{"compound": "keatite SiO2", "method": "r²SCAN", "calculated density [g cm⁻³]": 2.44, "formation energy with respect to competing phases [meV per atom]": 11, "cohesive energy [eV atom⁻¹]": 6.46, "measured": "SiO2 (phase not stated): cohesive energy 1864.9 kJ/mol (298 K); SiO2 (tridymite, orthorhombic): density 2.27 g/cm³"}
{"compound": "D022 VAl3", "method": "MACE-MPA-0 (machine-learned potential)", "bulk modulus K [GPa]": 122}
{"compound": "ε-HfH2", "space_group": "I4/mmm", "system": "biaxially strained by -0.8% in the (001) plane", "method": "RPBE", "V/N [Å³ per atom]": 8.9, "measured": "unstrained HfH2 (I4/mmm): volume 8.77 Å³/atom (diffraction)"}
{"compound": "L12 ScAl3", "space_group": "Pm-3m", "system": "+1.6% biaxial strain in the (111) plane", "method": "r²SCAN", "calculated electronic band gap [eV]": 0.00}
{"compound": "cubic ZnTe", "system": "biaxially strained by +1.6% in the (001) plane", "method": "PBEsol on HSE06 bands + SOC", "mean mobility of electrons over crystal directions at room temperature [cm²/Vs]": 1392, "electron mobility at room temperature averaged over directions in the strained plane [cm²/Vs]": 1386, "electron mobility μ_⊥ (perpendicular to the strained plane, T = 300 K) [cm²/Vs]": 1402, "isotropically averaged hole mobility (T = 300 K) [cm²/Vs]": 211.6, "hole mobility at room temperature averaged over directions in the strained plane [cm²/Vs]": 181.2, "mobility of holes along the normal to the strained plane at room temperature [cm²/Vs]": 272.3, "measured": "ZnTe (F-43m): hole mobility 0.01 m²/(V s) (300 K, p-type); unstrained ZnTe (F-43m): electron mobility 340 cm²/(V s) (298 K)"}
{"compound": "Rh2CuAl", "space_group": "Pmm2", "method": "GGA-PBEsol", "lowest Γ-point phonon frequency excluding acoustic modes (imaginary reported as negative) [cm⁻¹]": 111.6, "electron-phonon coupling constant λ": 0.250, "average distance an electron travels between collisions at room temperature [nm]": 10.21}
{"compound": "orthorhombic Na-Pd-Tl compound Na3Pd4Tl2", "space_group": "Immm", "method": "r²SCAN", "formation energy from the elements [eV atom⁻¹]": -0.21}
{"compound": "L12 NbRh3", "system": "fixed HfRh3 cell", "method": "PBE+SOC", "calculated electronic band gap [eV]": 0.00}
{"compound": "monoclinic MgTaC2O5", "space_group": "C2/m", "method": "r2SCAN+rVV10", "calculated electronic band gap [eV]": 2.48}
{"compound": "monoclinic Tc-Al compound TcAl4", "space_group": "Cm", "method": "r²SCAN", "magnetization M [μB per atom]": 0.00}
{"compound": "trigonal ordered Sc0.5Al0.5N", "space_group": "P3m1", "system": "biaxially strained by +2.4% in the (0001) plane", "method": "PW91", "V/N [Å³ per atom]": 12.8}
{"compound": "La2NiO4", "space_group": "I4/mmm", "method": "r2SCAN+U", "calculated electronic band gap [eV]": 1.73, "measured": "band gap 4.0 eV (K2NiF4 type)"}